First-principles data

* SiC (P4$_2$/mnm): PET-OMAD-S+D3(BJ) (machine-learned potential) (remark: without LO-TO splitting) highest phonon wavenumber at q = 0 (without LO–TO splitting) 918 1/cm [expt.: SiC (3-layer polytype, F-43m): highest zone-centre phonon = 795 cm⁻¹ (Raman)]